DFT results

Os2GdB2 (space group Fddd) | r²SCAN | stiffness coefficient c44: 44.6 GPa | stiffness coefficient c55: 47.3 GPa | stiffness coefficient c66: 99.4 GPa
Al3PtRu2 (space group Cmmm) | PBEsol+DMFT | maximum long-time d-shell magnetic moment in the paramagnetic phase: 0.041 μ_B | largest instantaneous d-electron local moment: 1.355 μ_B | quasiparticle mass enhancement factor m*/m_b: 1.087
hexagonal Pt3U | r²SCAN | unscreened free-carrier plasma energy ħω_p: 2.92 eV | lowest bare plasma energy over all polarisations: 2.44 eV | lowest-energy plasmon: 13.31 eV | α_s (opaque sample): 48 % | fraction of daylight transmitted by a 10-nm-thick film: 20 % | spectral width of the indefinite-permittivity range: 0.00 eV [lab value: plasma energy = 2.6 eV (polycrystal, 1.2 K)]
Hf6MnIr5 (space group Immm) | r²SCAN | spectral width of the indefinite-permittivity range: 0.00 eV | average imaginary part of the interband relative permittivity (800–2500 nm): 48
Zn3Pt2 (space group C2/m) | r²SCAN | volume-normalized absorption cross section of a small nanosphere in water (400–700 nm): 21 μm²/μm³ | volume-normalized absorption cross section of a small nanosphere in water (700–1350 nm): 5.7 μm²/μm³
ordered Hf0.75Ti0.25O2 (space group C2/m), -1.6% biaxial strain in the (001) plane | r²SCAN | total energy per atom referenced to zero strain: 6.236 meV/atom | avg. in-plane stress (+ = tension): -5.197 GPa
Fe3Si (space group Fm-3m) | revPBE | stiffness matrix element C33: 270 GPa | stiffness matrix element C44: 140 GPa | stiffness matrix element C66: 140 GPa [lab value: C44 = 135 GPa (single crystal, 293 K, ultrasonic)]
TiPtPbO6 (space group P-31c) | r²SCAN | energy above the convex hull: 66 meV/atom | cohesive energy: 4.97 eV atom⁻¹ | crystal density: 8.54 g/cm³ | formation energy per atom including spin-orbit coupling: -1.594 eV atom⁻¹
Al3OsMn2 (space group P4/mmm) | PBEsol | formation energy per atom: -0.2 eV atom⁻¹
HfPtAl2 (space group Cmcm) | r²SCAN | average Bader charge of Hf: 1.52 e | average Bader charge of Pt: -3.90 e | average Bader charge of Al: 1.19 e
TiRb3Br7 (space group Cm) | r2SCAN+rVV10 | average Bader charge of Rb: 0.86 e | average Bader charge of Ti: 1.95 e | average Bader charge of Br: -0.65 e
A15 IrTi3 (space group Pm-3n) | r²SCAN | μ_0M: 0.066 T | spin polarization at the Fermi level: -1 %
Cu2Pd4Zr3 (space group C2/m) | r²SCAN | N(E_F): 0.40 per eV per atom
ZnScInSSe3 (space group P1) | r²SCAN | highest Γ-point phonon frequency of the simulation cell: 341.0 cm-1 | excess enthalpy over a mechanical mixture of P1 ZnIn2SSe3 and P1 ZnSc2SSe3: 9.158 meV/atom
Ta4CoAl (space group P4/mcc) | r²SCAN (remark: metallic, and in good metals electrons carry most of the heat) | bulk/shear modulus ratio: 1.89 | longitudinal sound velocity v_L: 5.01 km s⁻¹ | S-wave velocity V_S: 2.79 km s⁻¹ | mean sound speed: 3.11 km s⁻¹ | T_D: 365 K | κ_min: 0.92 W/m-K
Al2O3 (space group C2/m), Pt migration by the interstitial mechanism, θ-phase, charge +2 | HSE06 | migration energy barrier along the [0 1 0] direction: 1.12 eV
La2O2(O2) (space group C2/m), at 300 K | r²SCAN | median MFP of heat-carrying phonons: 32 nm | median velocity of the phonons responsible for heat conduction: 2.8 km s⁻¹ | median τ_ph (heat carriers): 12 ps
GeCu2O4 (space group C2/c), Sn_Ge, 1 in 4 | PET-OMat-S (machine-learned potential) | substitutional energy: 0.6 eV
Al5CuSe8 (space group C2) | r²SCAN | closest Al–Se contact distance: 2.35 angstrom | closest Cu–Se contact distance: 2.42 angstrom
PuCu2AgCl8 (space group P-1) | r2SCAN+U+rVV10 | energy above the convex hull: 59 meV/atom | crystal density: 4.33 g/cm³ | formation energy per atom including spin-orbit coupling: -1.239 eV atom⁻¹
ordered Na4MgIn2Sn0.5Ge0.5Te0.5Se2S5.5 (space group P1) | r²SCAN | bulk modulus B: 47 GPa
GaN, Li_Ga-P_N associate | r²SCAN (remark: Li_Ga–P_N(+2) can rearrange into a lower defect; Li_Ga–P_N can rearrange into a lower defect) | metastable ε(2+/1+) − E_v: 0.91 eV
PbLiKO3 (space group P21/m) | r²SCAN | average Bader charge of K: 0.86 e | average Bader charge of Li: 0.87 e | average Bader charge of Pb: 2.02 e | average Bader charge of O: -1.25 e
bixbyite Sc2O3, Mg_Sc-Si_Sc associate | HSE06 | pairing energy ((Mg_Sc–Si_Sc)[1+] formed from Mg_Sc[0] + Si_Sc[1+], positive = bound): 0.61 eV | pairing energy ((Mg_Sc–Si_Sc)[0] formed from Mg_Sc[1-] + Si_Sc[1+], positive = bound): 0.27 eV | pairing energy ((Mg_Sc–Si_Sc)[2-] formed from Mg_Sc[1-] + Si_Sc[1-], positive = bound): -0.07 eV
ZrMnRbF7 (space group Cmcm) | r2SCAN+U | rate of change of the band gap with pressure: -62.8 meV/GPa | calculated dE_g/d ln V: 4.11 eV | calculated hydrostatic deformation potential of the lowest direct gap (dE/d ln V): 4.32 eV | volume scaling exponent of the magnetic moment: 0.01 | K: 65.4 GPa
Co3Rh3Mo2 (space group Amm2) | PBEsol | volume: 13 Å³/atom
V3Cr2Al (space group P4/mmm) | r²SCAN | unit-cell edge length a: 2.970 angstrom | lattice parameter c: 8.748 angstrom | crystal density: 6.107 g/cm³ | average nearest-neighbor distance: 2.505 angstrom | average distance from Cr to its 8 nearest neighbors: 2.509 angstrom
P42/nmc ZrO2(001) on I4/mmm Ba2SnO4(001) | r2SCAN+rVV10 with HSE06 band edges | valence band offset of ZrO2 with respect to Ba2SnO4: -1.10 eV | conduction band offset of ZrO2 with respect to Ba2SnO4: 0.170 eV
Ir2RhFe (space group I4/mmm) | r²SCAN | volume-normalized absorption cross section of a small nanosphere in water (400–700 nm): 7.2 μm²/μm³ | volume-normalized absorption cross section of a small nanosphere in water (700–1350 nm): 2.4 μm²/μm³
Au2Cu2Ni (space group C2/m) | r²SCAN | stiffness coefficient c11: 212 GPa | stiffness coefficient c12: 161 GPa | stiffness coefficient c13: 130 GPa | stiffness coefficient c22: 200 GPa | stiffness coefficient c23: 152 GPa | stiffness coefficient c33: 225 GPa
cubic niobium carbide (100) deposited on rhombohedral IGZO(11-20) | r2SCAN+rVV10 (remark: this method failed a lab check: work of separation) | work of separation (WoS): 1.63 J m⁻²
ScHBr2 (space group P63/mmc) | r2SCAN+rVV10 | hole eff. mass (ab plane): 1.6 m_0 | m_h* (∥ c): 0.69 m_0